Calculated properties

compound & symmetry & case & method & remark & result & lab value \\
\hline
bcc sulfur(VI) fluoride & Im$\bar{3}$m & at 6 GPa & GW (G0W0 from HSE06) & - & calculated direct band gap 13.41 eV & - \\
Li2O & P42/mnm & - & PBE0 & - & calculated direct band gap 5.933 eV & - \\
ScTlGeCl$_{6}$ & P312 & - & HSE06 hybrid DFT & - & calculated direct band gap 4.334 eV & - \\
carbon ditelluride (CTe$_{2}$) & P4$_{2}$/mnm & - & DD-r²SCANH & - & calculated direct band gap 2.958 eV & - \\
LiTiPdTl & F$\bar{4}$3m & on the lattice of LiTiPdAl & DFT (PBEsol) & - & calculated direct band gap 1.247 eV & - \\
TlLi$_{2}$BiCl$_{6}$ & R$\bar{3}$ & - & MS-PBEl & - & calculated direct band gap 3.609 eV & - \\
BeZn$_{2}$CdSeTe$_{3}$ & Pm & at 4 GPa & HSE06 hybrid DFT & - & calculated direct band gap 1.920 eV & - \\
chalcopyrite CGSe & - & at 2 GPa & r2SCAN meta-GGA & - & calculated direct band gap 0.683 eV & CuGaSe2 (chalcopyrite, I-42d) at ambient pressure: band gap = 1.68 eV (300 K) \\
YSc$_{2}$InN$_{4}$ & P4mm & +1.5% biaxial strain in the (001) plane & HSE06 hybrid DFT & - & calculated direct band gap 1.474 eV & - \\
ScInAl$_{2}$N$_{4}$ & R$\bar{3}$m & -3.6% biaxial strain in the (0001) plane, other dimensions held & r²SCAN+rVV10 & - & calculated direct band gap 2.539 eV & - \\
α-Bi$_{2}$SeO$_{5}$ & - & -0.8% biaxial strain in the (100) plane & DFT-LDA & - & calculated direct band gap 2.842 eV & - \\
C$_{5}$H$_{4}$Br$_{2}$OS$_{2}$ & C2/c & at 2 GPa & HSE06+D3(BJ) & - & calculated direct band gap 3.396 eV; orientationally averaged effective hole mass (harmonic average) 0.862 m_0 & - \\
Ba2ScBiO6 & Fm-3m & - & revM06 & - & calculated direct band gap 5.608 eV & - \\
skippenite (Bi2Se2Te) & R-3m & +1.5% biaxial strain in the (0001) plane, other dimensions held & HSE06+D3(BJ) & - & calculated direct band gap 1.059 eV; strain energy per atom 4.629 meV per atom; mean in-plane stress (negative in compression) 1.647 GPa & unstrained Bi2Se2Te (alloy, R-3m): band gap = 0.25 eV (ARPES at 10-80 K) \\
Pb$_{2}$TeS & P4/mmm & - & DFT (PBEsol) & doubtful: the gap is so narrow that the bands may be crossed or inverted & calculated direct band gap 0.015 eV & - \\
MgZn$_{2}$S$_{2}$Te & P3m1 & - & DFT (PBEsol) & - & calculated direct band gap 0.468 eV & - \\